[measured] RbCdAuS2 (Pcca, Z = 4, diffraction): cell volume = 540.7 Å³
[measured] EuGa4 (BaAl4-type tetragonal, I4/mmm, Z = 2, single crystal, 4.5 K, single-crystal TOF neutron diffraction): cell volume = 203.9 Å³
[measured] Co3O4 (spinel, Fd-3m, 56 atoms per cell): cell volume = 528.3 Å³
[measured] FePd3 (AuCu3 type, Pm-3m, 4 atoms per cell, 296 K, partially ordered, 12% Pd on Fe sites, X-ray powder diffraction): cell volume = 57.24 Å³
[measured] CaB2Rh3 (P6/mmm, 6 atoms per cell, diffraction): cell volume = 77.89 Å³
[measured] LaB6 (cubic hexaboride, Pm-3m, Z = 1): cell volume = 71.78 Å³
[measured] Fe2NiO4 (Fd-3m, 56 atoms per cell): cell volume = 579.9 Å³
[measured] BaO2 (I4/mmm, 6 atoms per cell, diffraction): cell volume = 97.97 Å³
[measured] C6H5ClN3O4 (P-1, Z = 2, 293 K, diffraction): cell volume = 418.3 Å³
[measured] ZnH12C5N4Cl2O (P-1, Z = 2, 100 K, diffraction): cell volume = 557 Å³
[measured] MgF2 (rutile, P42/mnm, 6 atoms per cell): cell volume = 65.88 Å³
[measured] RbH2AsO4 (I-42d, Z = 4, 298 K): cell volume = 453.5 Å³